r2SCAN+rVV10 predicts that Cs2BaO2 (Pbcn) has a cell volume per atom of 27.5 Å³/atom.

r2SCAN+rVV10 gives Ruddlesden-Popper Sr2ZrO4 (I4/mmm) a cell volume per atom of 15.3 Å³/atom.

GFN1-xTB (tight binding) gives α-Sn (Fd-3m) (-1.5% biaxial strain in the (001) plane) a cell volume per atom of 34.1 Å³/atom. When unstrained Sn (Fd-3m) is measured, the volume is 34.19 Å³/atom (diffraction).

PBEsol gives LiCuGa2Te4 (I-4) a cell volume per atom of 27.9 Å³/atom.